When TaWCo4 (P-3m1) is calculated with AM05, the volume per atom is 11.8 A^3/atom.
We ran DFT-r2SCAN on Zr4NbC5 (R-3m) and found that its volume per atom is 12.7 A^3/atom.
When Pd15CsB2S2 (C2) is calculated with DFT-r2SCAN, the volume per atom is 17.5 A^3/atom.
When L12 Mn3Pt (Pm-3m) (-1.2% uniaxial strain along [110]) is calculated with PET-OMat-S (machine-learned potential), the volume per atom is 13.0 A^3/atom. In experiments on unstrained Mn3Pt (Pm-3m), the volume is 14.08 Å³/atom (diffraction).
When TaNb2Cu6In3 (Cmmm) is calculated with PET-OMAD-S (machine-learned potential), the volume per atom is 15.3 A^3/atom.
We ran r2SCAN+rVV10 on AuAgK4P2 (C2/m) and found that its volume per atom is 27.2 A^3/atom.
We ran DFT-r2SCAN on AlGa2Sr3 (P21/c) and found that its volume per atom is 30.4 A^3/atom.
We ran DFT-r2SCAN on Cs4Br3I (Cmmm) and found that its volume per atom is 51.5 A^3/atom.